| crystal | space group | case | functional | result | experiment |
|---|---|---|---|---|---|
| TiVS2 | P-6m2 | - | r2SCAN meta-GGA | volume 14.7 Å³ per atom | - |
| cubic NaLa₃SnSe₃ (sodium lanthanum tin selenide) | #221 | element: La | r²SCAN+rVV10 | field gradient Vzz at La -8.38 10²¹ V/m²; asymmetry η of the gradient at La 0.00; quadrupole coupling of ¹³⁹La 41.74 MHz; frequency of ¹³⁹La's highest NQR line 8.94 MHz | - |
| orthorhombic germanium monosulfide | #62 | 2D form, 2 ML | rev-vdW-DF2 | cleavage energy 0.54 J/m² | - |
| distorted rutile CrF2 | P21/c | - | GGA-PBE | density 3.57 g/cm³; cohesive energy 4.36 eV/atom | density 3.79 g/cm³ (298 K), cohesive energy 4.75 eV per atom (heats of formation) |
| cubic Ti₆IrSb (titanium iridium antimonide) | #200 | - | r2SCAN meta-GGA | resistivity at 300 K 161.3 μΩ cm | - |
| tetragonal YNiBC | #129 | - | MACE-MPA-0 (machine-learned potential) | volume 12.1 Å³ per atom | - |
| Ti2VSb | P42/mmc | no spin | r2SCAN meta-GGA | volume 16.6 Å³ per atom | - |
| orthorhombic ruthenium diselenide (RuSe₂) | #58 | - | GGA-PBEsol | energy of formation -0.46 eV per atom | RuSe2 (Pa-3): formation enthalpy -160 kJ/mol (at 298 K, from decomposition pressures) |
| NaNO2 | Imm2 | - | r²SCAN+rVV10 | energy of formation -0.98 eV per atom | formation enthalpy -359 kJ/mol (rhombic, 298 K) |
| hexagonal ScNbVB₆ (scandium niobium vanadium boride) | #187 | - | r2SCAN meta-GGA | density 5.22 g/cm³; cohesive energy 6.66 eV/atom; states at Fermi level 0.22 per eV per atom | - |
| tetragonal RuCuTi₂ intermetallic | #123 | - | GGA-PBEsol | volume 14.0 Å³ per atom | - |
| Zr3Si | Pm-3m | - | GGA-PBEsol | volume 19.3 Å³ per atom | - |